Computed values

Q: What does revPBE give for LaPdBi [#216]?
A: The bulk modulus is 65 GPa.

Q: What does SG4 give for orthorhombic YInO3 (shear strain of +0.75% between the [001] and [010] directions)?
A: The computed band gap is 2.73 eV.
Experimentally, unstrained YInO3 (P63cm) has a band gap of 3.8 eV (powder, diffuse reflectance edge).

Task: estimate the r2SCAN+rVV10 result for Rb2CuCl4 [#123].
Answer: electron density of states mass 24 m_e, effective density of conduction states at 300 K 3e+21 per cm³, distance to the next conduction band of its spin 2.77 eV, hole mass 12 m_e, hole density of states mass 13 m_e and effective density of valence states at 300 K 1.1e+21 per cm³

Q: What does r2SCAN+D3(BJ) give for CB4Cl6O [#160] (shear strain of +4.5% between the [11-20] and [0001] directions)?
A: The energy relative to the unstrained cell is 0.522 meV/atom and the shear stress is 0.173 GPa.

Q: What does r2SCAN+rVV10 shifted to the HSE06 gap give for Cs2LiLuCl6 [#225]?
A: The onset of direct absorption at 10 per μm is 7.01 eV, the direct absorption at 589 nm is 0.00 per μm and the efficiency of an ideal solar cell 0.5 μm thick by direct absorption is 0.0 %.

Q: What does r2SCAN give for Cu2HfSi [#63]?
A: The reflectance (450 nm) is 50 %, the reflectance (550 nm) is 51 %, the reflectance (633 nm) is 54 % and the reflectance (650 nm) is 54 %.

Task: estimate the r2SCAN result for Ga2SeS2 [#9].
Answer: nearest neighbours (Ga–S) 2.32 Å and nearest neighbours (Ga–Se) 2.32 Å

Task: estimate the SevenNet-0 (machine-learned potential) result for Ga3AlN3As [#6] (under biaxial strain of +1.2% in the (001) plane) (remark: without LO-TO splitting).
Answer: highest zone-center phonon frequency 505 cm⁻¹

Q: What does r2SCAN give for Sr2AuGe2 [#12]?
A: The states at Fermi level with spin-orbit coupling is 0.42 per eV per atom.

Q: What does HSE06 with r2SCAN's spin-orbit shift give for the BN/MgAl2S4 vdW heterojunction?
A: The computed lower sheet's gap is 3.02 eV and the computed upper sheet's gap is 5.65 eV.

Q: What does r2SCAN give for RhPtGe2 [#31]?
A: The field gradient Vzz (Rh) is 3.43 ×10²¹ V/m².

Task: estimate the r2SCAN result for Na3PtGa3O8 [#166].
Answer: mean Bader basin volume (Na) 7.9 Å³, mean Bader basin volume (Pt) 12.6 Å³, mean Bader basin volume (Ga) 7.3 Å³ and mean Bader basin volume (O) 13.5 Å³

Q: What does r2SCAN with spin–orbit coupling give for holes in C12H8O14Sr2 [P-1]?
A: The highest power factor over relaxation time (300 K) is 7.2 ×10¹⁰ W/(m K² s), the highest power factor over relaxation time (600 K) is 8.4 ×10¹⁰ W/(m K² s) and the highest power factor over relaxation time (900 K) is 7.3 ×10¹⁰ W/(m K² s).

Task: estimate the HSE06 result for Sm on Ca's site in Ca2BiF [P21/c] (site 4e at 0.36 0.51 0.22) (remark: 4f levels left out).
Answer: transition level above valence band (+1/0) 1.54 eV and transition level below conduction band (+1/0) 0.02 eV

Q: What does r2SCAN give for RbTlMoO4 [P21/m]?
A: The field gradient Vzz (Mo) is -3.41 ×10²¹ V/m², the field gradient's asymmetry (Mo) is 0.93, the quadrupole coupling size (Mo) is 1.82 MHz and the highest NQR line (Mo) is 0.486 MHz.

Q: What does r2SCAN give for Ti6Fe7Al16 [#225]?
A: The volume is 14.4 Å³ per atom.

Q: What does r2SCAN give for orthorhombic perovskite TbScO3 (temperature: 300 K)?
A: The lattice thermal conductivity (a) is 3.8 W/(m K), the lattice thermal conductivity (b) is 3.5 W/(m K) and the lattice thermal conductivity (c) is 3.8 W/(m K).
As measured, TbScO3 (Pnma) has a thermal conductivity of 2.9 W/(m K) (350 K, 3-omega).

Task: estimate the r2SCAN+rVV10 result for C16H11AgF2N3O2P [P-1].
Answer: mean Bader charge (F) -0.85 e

Q: What does HSE06 give for C15H12ClN5O [#4]?
A: The computed band gap is 3.81 eV.

Task: estimate the r2SCAN result for HfCu2Zn2 [Pmmn].
Answer: resistivity times mean free path along worst axis 23.2 ×10⁻¹⁶ Ω m²

Task: estimate the r2SCAN result for HfNi4Pt [F-43m].
Answer: net magnetic moment 0.21 μB per atom

Task: estimate the r2SCAN+rVV10 result for a-Hf0.6Al0.4O0.881N0.612 (remark: a learned potential made the glass).
Answer: density 7.723 g/cm³, Young's modulus 169.082 GPa, mean coordination of the cations 5.238, mean bond length 2.034 Å and formation energy -2.676 eV/atom

Task: estimate the r2SCAN+U+rVV10 result for CuFe2Cl6 [#9].
Answer: Curie Weiss temperature -61 K

Q: What does PBEsol give for Zn5SeTe4 [R3m] (remark: doubtful)?
A: The static dielectric constant is 11.6.

Q: What does r2SCAN with HSE06 band edges give for a missing As atom (v_As) in IrAs3 [#204] (remark: further charges may be stable)?
A: The transition level above valence band (-1/-2) is 0.18 eV and the transition level below conduction band (-1/-2) is 0.57 eV.

Q: What does r2SCAN+rVV10 give for Ac2ONI [#119]?
A: The distance to the next valence band is 1.10 eV.

Q: What does r2SCAN give for Sc2Se3 [#15]?
A: The bulk modulus is 55 GPa.

Task: estimate the r2SCAN+U shifted to the HSE06 gap result for MgV4O10 [#2].
Answer: refractive index at long wavelengths 2.00, electronic permittivity 4.01, refractive index at 589 nm 2.08, birefringence at long wavelengths 0.245, birefringence at 589 nm 0.279 and Abbe number 16

Q: What does r2SCAN+U give for Co2CrTi3(PO4)6 [R3]?
A: The electron density of states mass is 8.3 m_e, the effective density of conduction states at 300 K is 5.9e+20 per cm³, the distance to the next conduction band of its spin is 0.14 eV, the distance to the conduction bottom of the other spin is 0.19 eV, the hole density of states mass is 12 m_e and the effective density of valence states at 300 K is 1.1e+21 per cm³.

Task: estimate the r2SCAN result for CrRhAs(0001) surface [#189] (Cr3As termination above Rh3As2).
Answer: work function 4.04 eV

Task: estimate the r2SCAN result for ordered Mg0.5Hg0.5S [#122] (remark: without LO-TO splitting).
Answer: highest zone-center phonon frequency 356 cm⁻¹

Q: What does r2SCAN+rVV10 give for α-GaGeTe (temperature: 600 K)?
A: The lattice thermal conductivity (a) is 9.1 W/(m K), the lattice thermal conductivity (b) is 9.1 W/(m K) and the lattice thermal conductivity (c) is 0.94 W/(m K).